Within r2SCAN+rVV10, KMgSb (P4/nmm, No. 129) is found to have a formation energy per atom of -0.74 eV/atom.

BaPtZn (P-6m2, No. 187) was studied in BLYP, where its formation energy per atom equals -0.94 eV/atom.

layered lithium cobaltate (R-3m, No. 166) was studied in r2SCAN+D3, where its formation energy per atom equals -1.79 eV/atom. Measurements on LiCoO2 (R-3m) find a formation enthalpy of -679.6 kJ/mol, or -1.761 eV/atom (powder, 300 K).

Within DFT-LDA, ZrFeNiSi2 (I-4m2, No. 119) (remark: doubtful: it includes the strain energy of another functional's geometry) is found to have a formation energy per atom of -0.85 eV/atom.